DFT results

| Formula | Symmetry | System | Theory | Remark | Result | expt. |
|---|---|---|---|---|---|---|
| TaOsIr | I41/amd | along: 1 1 0 | r2SCAN meta-GGA | - | ideal tensile strength 31.9 GPa; tensile strain at maximum stress 16 % | - |
| La8Au2Si | C2/m | - | r2SCAN meta-GGA | - | 450 nm reflectance 60 %; 550 nm reflectance 65 %; 633 nm reflectance 65 %; 650 nm reflectance 65 % | - |
| NaC2O2 | P2_1/c | - | r²SCAN shifted to the HSE06 gap | - | E_onset (direct absorption, α = 1/μm) 4.47 eV; calculated absorption edge offset above Eg 0.41 eV; E_onset (direct absorption, α = 10/μm) 4.59 eV; α at 589 nm (direct transitions only) 0.00 per μm; ideal PCE at 0.5 μm absorber thickness (direct transitions only) 0.0 % | - |
| Na4NiI6F | Cm | - | r²SCAN+U+rVV10 | - | ΔEf -1.16 eV atom⁻¹ | - |
| MgSn2O3 | Pnma | In on Sn's site, site 4c at 0.27 0.25 0.5 | r²SCAN with HSE06 band edges | further charges may be stable | no. of unpaired e⁻ (charge 0) 1; no. of unpaired e⁻ (charge -1) 0.00 | - |
| spinel Mg2GeO4 | - | - | r²SCANh | - | V/N 9.9 Å3/atom | volume = 10.01 Å³/atom (diffraction) |
| molysite (FeCl3) | R-3 | - | r²SCAN+U+rVV10 | - | stiffness matrix element C15 -1.0 GPa | - |
| scheelite-type CaWO4 | - | - | DFT (PBEsol) | - | V/N 12.8 Å3/atom | volume = 13.03 Å³/atom (diffraction) |